{"formula": "orthorhombic Ca2AuGe2Si", "sg": "Fmmm", "xc": "DFT (r2SCAN)", "wavelength of the dip in R(λ) [nm]": 720, "reflectance at the dip [%]": 38}
{"formula": "tetragonal HfNb2Cu", "sg": "P4/nmm", "xc": "DFT (r2SCAN)", "formation energy per atom [eV per atom]": -0.07}
{"formula": "orthorhombic Mg2ZnO3", "sg": "Immm", "xc": "derived from HSE06, and from the study of doping limits (r2SCAN, against HSE06's band edges)", "energy span from the hole-doping limit to the electron-doping limit [eV]": 3.56}
{"formula": "tetragonal Na4OI2", "sg": "I4/mmm", "case": "electrons as charge carriers", "xc": "r2SCAN + SOC", "max. power factor/τ (T = 300 K) [×10¹⁰ W/(m K² s)]": 2.2, "max. power factor/τ (T = 600 K) [×10¹⁰ W/(m K² s)]": 6.1, "max. power factor/τ (T = 900 K) [×10¹⁰ W/(m K² s)]": 11}
{"formula": "monoclinic C5H6N6", "sg": "P2/c", "xc": "r2SCAN + SOC", "r2SCAN gap with SOC [eV]": 5.02}
{"formula": "Nb3C", "sg": "Pmmn", "xc": "DFT (r2SCAN)", "remark": "metallic, and in good metals electrons carry most of the heat", "B/G": 2.26, "longitudinal sound velocity vL [km s⁻¹]": 6.44, "shear wave velocity [km s⁻¹]": 3.40, "Debye velocity [km s⁻¹]": 3.80, "Debye temperature [K]": 455, "κ_min [W/(m·K)]": 1.2}
{"formula": "tetragonal Co2NiPtN", "sg": "P4/mmm", "xc": "DFT (r2SCAN)", "wavelength of the dip in R(λ) [nm]": 410, "reflectance at the dip [%]": 39}
{"formula": "rhombohedral NiAl2GeO6", "sg": "R3", "xc": "r2SCAN+U", "frequency of the highest phonon mode [1/cm]": 790, "highest zone-centre LO frequency [1/cm]": 790, "centroid of the phonon DOS [1/cm]": 450, "Debye temperature θD from the average phonon frequency [K]": 864, "largest phonon band gap [1/cm]": 12, "zero-point energy [meV atom⁻¹]": 83.7}
{"formula": "tetragonal Cu2SeCl", "sg": "I-42d", "xc": "hybrid DFT (HSE06)", "largest local moment [μ_B]": 0.27, "saturation magnetization [T]": 0.14}
{"formula": "2H-InAs", "case": "Nd on In's site, in the growth that favours it most", "xc": "r2SCAN+rVV10 with HSE06 band edges", "defect formation energy E^f for a mid-gap Fermi level [eV]": 1.81}
{"formula": "hexagonal CoGeSi", "sg": "P63/mmc", "xc": "optB88-vdW", "remark": "doubtful: it includes the strain energy of another functional's geometry", "formation energy per atom [eV per atom]": 0.28}
{"formula": "monoclinic HfZr5Fe8In2", "sg": "C2/m", "xc": "hybrid DFT (HSE06)", "average DOS within approximately ±0.4 eV of the Fermi level [states/eV per atom]": 0.396, "E_mix (ref. Hf3Fe4In and Zr3Fe4In, both R-3m) [meV atom⁻¹]": -5.458}
{"formula": "rhombohedral LuSc3O6", "sg": "R-3", "xc": "DFT (r2SCAN)", "optical absorption threshold at 10 per micron [eV]": 4.953, "reflectance R at λ = 589 nm [%]": 12.40, "index of refraction n for 589 nm light": 2.087, "extinction coefficient k at 589 nm": 0.000, "index of refraction n for 193 nm light": 2.342, "extinction coefficient k at 193 nm": 1.077}
{"formula": "triclinic Sc4Zr3O12", "sg": "P1", "xc": "DFT (r2SCAN)", "elastic tensor component C44 [GPa]": 93.4, "elastic tensor component C55 [GPa]": 105, "elastic tensor component C66 [GPa]": 97.5, "elastic tensor component C14 [GPa]": -17.3, "elastic tensor component C15 [GPa]": 7.4, "elastic tensor component C16 [GPa]": -6.3}
{"formula": "CdHg2SSe2", "sg": "Cmc21", "xc": "DFT (r2SCAN)", "remark": "without LO-TO splitting", "highest optical phonon frequency at Γ [1/cm]": 270}
{"formula": "monoclinic SiAs", "case": "carbon-for-arsenic substitution (C_As), site 4i at 0.33 0 0.33, in the growth that favours it most", "xc": "r2SCAN+rVV10 with HSE06 band edges", "formation energy at the VBM for charge state +1 [eV]": 2.77, "formation energy at the VBM for charge state 0 [eV]": 2.20, "formation energy at the VBM for charge state -1 [eV]": 2.58}
{"formula": "Sr8Ga2Al", "sg": "C2/m", "xc": "DFT (r2SCAN)", "electric field gradient Vzz at Ga [×10²¹ V/m²]": -3.95, "Ga quadrupolar asymmetry parameter ηQ": 0.72, "absolute value of the nuclear quadrupole coupling constant of gallium [MHz]": 16.3, "highest Ga NQR frequency [MHz]": 8.85}
{"formula": "orthorhombic Sr2MgAs2", "sg": "Cmc21", "xc": "r2SCAN and r2SCAN+rVV10", "εs": 13.8}
{"formula": "orthorhombic Ba4Se2STe", "sg": "Pmmm", "xc": "hybrid DFT (HSE06)", "mean interatomic distance between sulfur and its 6 nearest neighbouring atoms [Å]": 3.257}
{"formula": "B1 MgS", "xc": "r2SCAN+rVV10", "density ρ [g/cm3]": 2.68, "decomposition energy ΔEd (compound minus competing phases) [meV atom⁻¹]": -846, "crystal binding energy relative to isolated atoms [eV per atom]": 4.15, "measured": "density 2.68 g/cm³ (cubic, theoretical density), cohesive energy 739 kJ/mol, or 3.83 eV per atom (heats of formation)"}
{"formula": "orthorhombic Ti5Si4(100) slab", "sg": "Pnma", "case": "top layer Si, then Ti3Si2", "xc": "DFT (r2SCAN)", "direction-averaged surface stress (tensile positive) [N/m]": 0.7}
{"formula": "tetragonal MnFe3Ni12", "sg": "P4/mmm", "case": "+1% uniaxial strain along [110], other dimensions held", "xc": "MEAM (force field)", "strain energy Es [meV atom⁻¹]": 1.054, "σ (uniaxial, tension positive) [GPa]": 2.957}
{"formula": "MgTa2O6", "sg": "C2/m", "xc": "DFT (PBEsol)", "lowest Γ-point phonon frequency excluding acoustic modes (imaginary reported as negative) [1/cm]": -93.76, "long-wavelength refractive index n∞ averaged over polarisation directions": 2.040, "measured": "MgTa2O6 (P42/mnm): refractive index 2.07 (in the basal plane, direct focusing in a polarizing microscope)"}
{"formula": "tetragonal Nb5Ge3(101) slab", "case": "top layer half a plane of Ge, then Nb", "xc": "DFT (r2SCAN)", "WF [eV]": 4.12}
{"formula": "tetragonal Sr4Nb3O10", "sg": "I4/mmm", "xc": "r2SCAN+rVV10", "incompressibility [GPa]": 168}
{"formula": "rhombohedral Fe12Rh(52-70) slab", "sg": "R-3", "xc": "DFT (r2SCAN)", "WF [eV]": 4.78}
{"formula": "orthorhombic Ba2MgP2", "sg": "Cmc21", "xc": "GW (G0W0 from HSE06)", "theoretical E_gap [eV]": 1.75}
{"formula": "HoS(100)/HgCdO2(11-1) contact", "xc": "r2SCAN+rVV10 with HSE06 band edges", "remark": "this method failed a lab check: a barrier's change between two metals on one substrate; 4f levels left out", "barrier height ΦBn [eV]": -0.01, "barrier height ΦBp [eV]": 1.86}
{"formula": "GaSCl", "sg": "Pmn21", "case": "at 600 K", "xc": "r2SCAN+rVV10", "frequency at 50% cumulative lattice thermal conductivity [1/cm]": 57, "frequency at 90% cumulative lattice thermal conductivity [1/cm]": 158}
{"formula": "hexagonal BaPd3Sn2", "sg": "P6/mmm", "xc": "DFT (r2SCAN)", "absolute value of the nuclear quadrupole coupling constant of palladium [MHz]": 53.0, "highest Pd NQR frequency [MHz]": 15.8, "electric field gradient Vzz at Sn [×10²¹ V/m²]": -12.4, "Sn quadrupolar asymmetry parameter ηQ": 0.00}
{"formula": "Pd8B3C", "sg": "P422", "case": "on the lattice of Co8B3C", "xc": "PBEsol+SOC", "average DOS within approximately ±0.4 eV of the Fermi level [states/eV per atom]": 0.312}
{"formula": "triclinic La17Sn6RuO36", "sg": "P1", "xc": "DFT (r2SCAN)", "incompressibility [GPa]": 87}